Simulation summary

At the HSE06 + SOC level, the Si–Si0.4375Ge0.53125Sn0.03125 heterointerface grown on Si0.25Ge0.75(001) shows an electron barrier from the first layer into the second of 0.546 eV, a hole barrier from the first layer into the second of -0.287 eV, a computed first layer's gap of 0.627 eV and a computed second layer's gap of 0.886 eV.

According to r2SCAN + SOC, half-Heusler HoNiSb (remark: The undoped crystal's own electrons and holes change the coefficient by 10 μV/K or more up to 10¹⁹ per cm³ at 600 K and up to 10²⁰ at 900 K, and the second set's often at heavier doping and lower temperature too. Those values hang on the gap, and on giving electrons and holes the same relaxation time. In the DFT code and without spin-orbit coupling, HSE06 gives these bands a gap of 0.44 eV) has a undoped carriers of each sign (300 K) of 2.4e+16 per cm³, a undoped carriers of each sign (600 K) of 2.9e+18 per cm³ and a undoped carriers of each sign (900 K) of 1.9e+19 per cm³.

According to r2SCAN, YTi2 (space group Cmcm) has an elastic constant (C44) of 27.6 GPa, an elastic constant (C55) of 42.2 GPa and an elastic constant (C66) of 38.3 GPa.

According to r2SCAN, Ba4Cr2TaS9 (space group P321) has an energy above hull of 0.0 meV/atom, a cohesive energy of 4.92 eV/atom, a density of 4.82 g/cm³ and a formation energy with spin-orbit coupling of -1.815 eV/atom.

At the r2SCAN level, YIrZn2 (space group Pnma) shows a mean Bader basin volume (Y) of 16.0 Å³, a mean Bader basin volume (Ir) of 25.2 Å³ and a mean Bader basin volume (Zn) of 16.0 Å³.

According to r2SCAN+rVV10, Si0.873C0.127:H glass (21 at.% H, ρ = 2.066 g/cm³) (remark: a learned potential made the glass) has a Young's modulus of 92.443 GPa, a mean coordination of 3.954, a mean bond length of 2.293 Å, a formation energy of 0.209 eV/atom and a pressure of -1.152 GPa.

According to r2SCAN + SOC, hole-type charge carriers in α-WO3 (space group P4/ncc) (remark: The undoped crystal's own electrons and holes change the coefficient by 10 μV/K or more up to 10¹⁸ per cm³ at 900 K, and the second set's often at heavier doping and lower temperature too. Those values hang on the gap, and on giving electrons and holes the same relaxation time. r2SCAN usually makes a gap too narrow. HSE06 gives these bands a gap of 2.33 eV) has a Seebeck coefficient at 600 K (doping 1e+18 per cm³) of 864 μV/K, a Seebeck coefficient at 600 K (doping 1e+19 per cm³) of 665 μV/K, a Seebeck coefficient at 600 K (doping 1e+20 per cm³) of 467 μV/K and a Seebeck coefficient at 600 K (doping 1e+21 per cm³) of 270 μV/K.

As measured, CsI (Pm-3m) has a bulk modulus of 12.5 GPa (CsCl type, 300 K, adiabatic, from measured single-crystal constants, ultrasonic pulse). According to optB88-vdW, CsCl-type CsI has a bulk modulus of 14 GPa.

According to r2SCAN with HSE06 band edges, the CdMg–a-HfO2 interface (remark: a learned potential made the glass; doubtful) has a hole barrier of 4.61 eV.

According to r2SCAN with HSE06 band edges, an interstitial H atom (H_i) in β-Li3PO4 (at the allowed chemical potentials that minimize its formation energy) has a formation energy with Fermi level at valence band top (charge +1) of -1.51 eV, a formation energy with Fermi level at valence band top (charge 0) of 3.57 eV and a formation energy with Fermi level at valence band top (charge -1) of 8.14 eV.

According to r2SCAN, Ca2Pt7AlP3 (space group I-4m2) has a shear modulus of 56.6 GPa, a Young's modulus of 153 GPa, a Poisson ratio of 0.35, a density of 12 g/cm³, a hydrostatic bulk modulus of 167 GPa and a universal anisotropy index of 0.07.

According to r2SCAN+rVV10 with HSE06 band edges, a Th-site vacancy (V_Th) in Rb2SrThS4 (space group P2/m) (remark: further charges may be stable) has a zero phonon line (hole capture at charge -1) of 1.95 eV, a relaxation energy (hole capture at charge -1) of 1.56 eV, a mean phonon energy (hole capture at charge -1) of 11 meV, a lower bound on the Huang Rhys factor (hole capture at charge -1) of 145.6 and a classical barrier to nonradiative capture (hole capture at charge -1) of 0.02 eV.

At the rVV10 level, stibnite Sb2S3 (space group Pnma) (uniaxial strain ε = -1% along [001]) shows an energy relative to the unstrained cell of 0.314 meV/atom and a uniaxial stress, positive in tension of -0.399 GPa.

Experimentally, LiZnN (F-43m) has a formation enthalpy of -137 kJ/mol (powder, high-temperature oxide melt drop solution calorimetry). According to r2SCAN+rVV10, LiZnN (space group F-43m) has a formation energy of -0.4 eV per atom.

At the r2SCAN+U level, MgMnGeO4 (space group Pnma) shows a bulk modulus of 121 GPa.

At the r2SCAN+rVV10 level, the La2SbI2(0001) surface (space group P-3m1) shows a work function of 3.9 eV.

According to r2SCAN, K2GePoO6 (space group R3) has a mean Bader charge (K) of 0.86 e, a mean Bader charge (Ge) of 2.49 e, a mean Bader charge (Po) of 2.94 e and a mean Bader charge (O) of -1.19 e.

At the r2SCAN level, a Sb dopant on a Si site (Sb_Si) in FeAl3Si2 (space group Pbcn) (1 out of 8) shows a lattice constant a of 6.082 Å, a lattice constant b of 6.080 Å, a lattice constant c of 9.540 Å, a mean distance from the doped site to its 9 nearest neighbours of 2.760 Å and a change in volume per atom of 3.373 %.

According to r2SCAN, Ta2MnAl3 (space group R-3m) has a states at Fermi level with spin-orbit coupling of 0.49 per eV per atom and a cohesive energy with spin-orbit coupling of 5.21 eV/atom.

According to r2SCAN, CrAu5 (space group C2/m) has a states at the Fermi level of 0.29 per eV per atom.

At the HSE06 level, InGa4P3Sb2 (space group Imm2) ([001] axis strained by +1.6%, remaining dimensions unchanged) shows a mean distance to the nearest neighbour of 2.484 Å, a shortest distance from In to its first shell of neighbours of 2.564 Å and a longest distance from In to its first shell of neighbours of 2.761 Å.

At the HSE06 level, LiDyS2 (space group R-3m) shows an electronic permittivity of 5.22, a refractive index of 2.29, a birefringence of 0.185, a reflectance below the gap of 0.153 and an electronic polarisability of 11.4 Å³ per formula unit.

At the r2SCAN+U level, SrV2O4 (space group Pmmn) shows a bulk over shear modulus of 2.18, a longitudinal sound speed of 6.61 km/s, a transverse sound speed of 3.52 km/s, a mean sound speed of 3.94 km/s, a Debye temperature of 500 K and a minimum lattice thermal conductivity of 1.4 W/(m K).

According to r2SCAN, Bi2MgTiO6 (space group P1) (remark: signs depend on the cell's orientation) has a second-harmonic coefficient (d16) of 0.58 pm/V, a second-harmonic coefficient (d23) of 0.38 pm/V, a second-harmonic coefficient (d14) of 0.36 pm/V and a second-harmonic coefficient (d13) of 0.18 pm/V.